- Mn3Fe3Pt2Ni2 (space group P4mm): HSE03 calculated bandgap 0.0 eV
- BaMgF₄ (space group Cmc2₁, No. 36): GW (G₀W₀@r2SCAN) calculated bandgap 11.6 eV; vs measured: optical gap 9.5 eV (absorption onset from transmission and excitation spectra)
- Li4SiGeS6 (space group P1): r2SCAN calculated bandgap 3.0 eV
- ZnGaAsS (space group R3m, No. 160): r2SCAN+rVV10 calculated bandgap 1.5 eV
- Y₂ScCu₃ (space group P4/mmm, No. 123), (101) surface plane, 12.7 Å film: HSE06 calculated bandgap 0.0 eV
- TaWAs₂ (space group Imm2, No. 44): rSCAN calculated bandgap 0.0 eV
- SnGeSeTe (space group Pmn2₁, No. 31): HSE06 calculated bandgap 0.8 eV
- NbPd, (100) film, about 9 Å thick (on the ordered crystal's own axes), with V for the outermost Nb: PBEsol calculated bandgap 0.0 eV
- CdZn4Se5 (space group I-4m2): HSE06 calculated bandgap 2.1 eV; vs measured: Cd0.2Zn0.8Se (alloy, zincblende, F-43m): band gap 2.37 eV (film, 300 K, spectroscopic ellipsometry)
- HfZrSnSe₆ (space group P312, No. 149), -1.5% biaxial strain in the (0001) plane: mBEEF calculated bandgap 0.4 eV
- NH₄NaLi₂Lu₃Be₂F₁₇ (space group R3, No. 146): an optimally tuned hybrid with spin-orbit coupling calculated bandgap 12.5 eV
- sulvanite-type Cu₃VSe₄: HSE06 calculated bandgap 1.7 eV